{"compound": "InNaO₂", "space_group": "P6₃/mmc, no. 194", "method": "vdW-DF-cx", "atomic volume [Å³/atom]": 12.9}
{"compound": "TiCoNa₂F₈", "space_group": "Cmmm, no. 65", "method": "r²SCAN+U", "atomic volume [Å³/atom]": 13.1}
{"compound": "hexagonal NbB₂", "method": "vdW-DF2", "atomic volume [Å³/atom]": 9.7}
{"compound": "Ga₂Al₂Sb₃P", "space_group": "Cmm2, no. 35", "method": "hybrid DFT (HSE06)", "atomic volume [Å³/atom]": 26.7}
{"compound": "IrMoTa₂", "space_group": "Fm3̄m, no. 225", "method": "DFT (r2SCAN)", "atomic volume [Å³/atom]": 16.2}
{"compound": "PbSbO₂Br", "space_group": "Cmcm, no. 63", "method": "MACE-MPA-0 (machine-learned potential)", "atomic volume [Å³/atom]": 20.9}
{"compound": "BiIn", "space_group": "P4/nmm, no. 129", "system": "+1.6% biaxial strain parallel to (110)", "experimental value": "unstrained BiIn (P4/nmm): volume = 29.88 Å³/atom (diffraction)", "method": "PET-MAD-S 1.6 (machine-learned potential)", "remark": "doubtful: it relaxed to a cell whose proportions differ from the given one's by over 8%", "atomic volume [Å³/atom]": 32.3}
{"compound": "EuSbO2Cl", "space_group": "Cmcm", "method": "DFT (r2SCAN)", "atomic volume [Å³/atom]": 18.4}
{"compound": "SnNiAuIn", "space_group": "P3m1, no. 156", "method": "SCAN+rVV10", "atomic volume [Å³/atom]": 18.9}
{"compound": "Pb₄Se₃Te", "space_group": "P2₁/m, no. 11", "method": "DFT (r2SCAN)", "atomic volume [Å³/atom]": 30.8}
{"compound": "RuW₂Ta", "space_group": "C2/m, no. 12", "method": "hybrid DFT (HSE06)", "atomic volume [Å³/atom]": 15.7}
{"compound": "Co4SnSe8", "space_group": "F-43m", "method": "DFT (r2SCAN)", "atomic volume [Å³/atom]": 20.9}
{"compound": "MnSr₂TeO₆", "space_group": "P2₁/c, no. 14", "method": "DFT (r2SCAN)", "atomic volume [Å³/atom]": 12.9}
{"compound": "ScY₃Ba₃Te₈", "space_group": "R3̄m, no. 166", "method": "r²SCAN+rVV10", "atomic volume [Å³/atom]": 36.1}
{"compound": "GaZnMg", "space_group": "I4mm, no. 107", "method": "DFT (PBEsol)", "atomic volume [Å³/atom]": 17.6}
{"compound": "MnAl12", "space_group": "Im-3", "method": "rMS-RPBEl", "atomic volume [Å³/atom]": 16.0}
{"compound": "Ni₃ScP₂", "space_group": "C2/m, no. 12", "method": "DFT (r2SCAN)", "atomic volume [Å³/atom]": 12.5}
{"compound": "As2O5", "space_group": "P212121", "experimental value": "volume = 12.07 Å³/atom (diffraction)", "method": "DFT (PBE)", "atomic volume [Å³/atom]": 12.8}
{"compound": "InC₃O₆H₃", "space_group": "R3m, no. 160", "method": "DFT (r2SCAN)", "atomic volume [Å³/atom]": 8.9}
{"compound": "YScCuAg", "space_group": "P4mm", "method": "DFT (r2SCAN)", "atomic volume [Å³/atom]": 20.3}
{"compound": "KAgSe", "space_group": "P4/nmm", "experimental value": "volume = 25.84 Å³/atom (diffraction)", "method": "DFT (PBEsol)", "atomic volume [Å³/atom]": 25.1}
{"compound": "In₈CuPdNi₂", "space_group": "P422, no. 89", "method": "hybrid DFT (HSE06)", "atomic volume [Å³/atom]": 19.4}
{"compound": "Cu₃Mg₂Y", "space_group": "P6₃/mmc, no. 194", "method": "DFT (r2SCAN)", "atomic volume [Å³/atom]": 17.6}
{"compound": "Os₄Sr₂GeP₃", "space_group": "Amm2, no. 38", "system": "external pressure of 6 GPa", "method": "CHGNet 0.3.0 (machine-learned potential)", "atomic volume [Å³/atom]": 17.2}